Simulation summary

* wurtzite InN(10-10): r2SCAN E_vac − E_VBM 5.23 eV
* ScMg2Ga (P4/mmm): r2SCAN N(EF) 0.46 per eV per atom
* rhombohedral PrZnPO: r2SCAN high-frequency dielectric constant 7.88, ionic dielectric constant ε_ion 10.1, refractive index (RI) 2.81, birefringence Δn 0.184, sub-bandgap reflectance 0.225, electronic polarizability 12.1 Å³ per formula unit
* ScSbO3 (R3m): r2SCAN (remark: signs depend on the cell's orientation) piezoelectric strain tensor component d15 -47.8 pC/N, piezoelectric strain tensor component d22 8.6 pC/N, piezoelectric strain tensor component d31 -2.4 pC/N, piezoelectric strain tensor component d33 -4.5 pC/N
* RbCr(SO4)2 (P-3), at 600 K: r²SCAN+U lattice thermal conductivity along [001] 0.68 W/m-K
* B (Pnnm): r2SCAN average linear thermal expansion coefficient at room temperature 4.6 ppm/°C, mean CLTE, 300 K to 1000 K 7.5 ppm/°C, fully quasi-harmonic thermal expansion coefficient at room temperature 4.6 ppm/°C, Gruneisen constant at room temperature 1.11, (∂P/∂T)_V at room temperature 3.0 MPa/K, volumetric expansion from zero-point vibrations relative to the static lattice 1.33 % of volume; vs expt.: B (β, R-3m): linear thermal expansion coefficient 5 10⁻⁶/K (273 to 373 K); B (β, rhombohedral, R-3m): Grüneisen parameter 1 (high-temperature value, thermal expansion)
* Be2Si2As3P (C2): r2SCAN zz component of the P electric-field-gradient tensor in its principal axis system -6.78 ×10²¹ V/m², quadrupole asymmetry parameter for phosphorus 0.79
* Ca2CuRh3O8 (Cm): r2SCAN average on-site harmonic force constant for calcium 146 N/m, average on-site harmonic force constant for copper 152 N/m, average on-site harmonic force constant for rhodium 490 N/m, average on-site harmonic force constant for oxygen 205 N/m
* KInTe2 (I-4m2): r2SCAN atomic volume 36.8 Å³ per atom; vs expt.: KInTe2 (I4/mcm): volume 33.78 Å³/atom (296 K, diffraction)
* NbI2Cl2(121) (Immm): r²SCAN+rVV10 surface formation energy 0.26 J/m2
* monoclinic Ga2O3, point defect Cu_{i}: r²SCAN with HSE06 band edges zero-phonon line for electron capture in charge state +2 2.90 eV, structural relaxation energy after a defect of charge +2 captures an electron 1.08 eV, mean phonon energy Eph for capture of an electron by the +2 charge state 57 meV, lower bound on the Huang–Rhys factor S for electron capture in charge state +2 18.8, classical electron capture barrier for charge state +2 0.76 eV, luminescence peak if a centre of charge +2 captures an electron radiatively 1.82 eV
* TiTaMo (C2/m): r2SCAN mass per unit volume 10.76 g/cm³, E_hull (compound itself excluded from the hull) 7 meV/atom, cohesion energy 6.22 eV atom⁻¹, density of states at the Fermi level 0.91 per eV per atom
* Ga2BP3 (P3m1): TASK theoretical smallest direct gap 1.458 eV
* BaPd2Au (R-3m): r2SCAN ħω_p (intraband, unscreened) 5.17 eV, minimum unscreened plasma energy over polarizations 2.53 eV, lowest plasmon excitation energy 20.17 eV, total solar absorptance of an opaque surface 47 %, width of the energy range where the principal components of Re ε differ in sign 0.24 eV
* TlAgFe2Br8 (C2/m): r²SCAN+U+rVV10 conduction-band density-of-states effective mass 13 m_0, conduction-band effective DOS at room temperature 1.1e+21 per cm³, CB1–CB2 separation within the CBM spin channel 0.00 eV, mh* 3.4 m_0, density-of-states mass md* for holes 2.5 m_0, valence band effective density of states Nv at room temperature 1e+20 per cm³
* LiTl2InF6 (Fm-3m): r2SCAN enthalpy of formation -2.56 eV atom⁻¹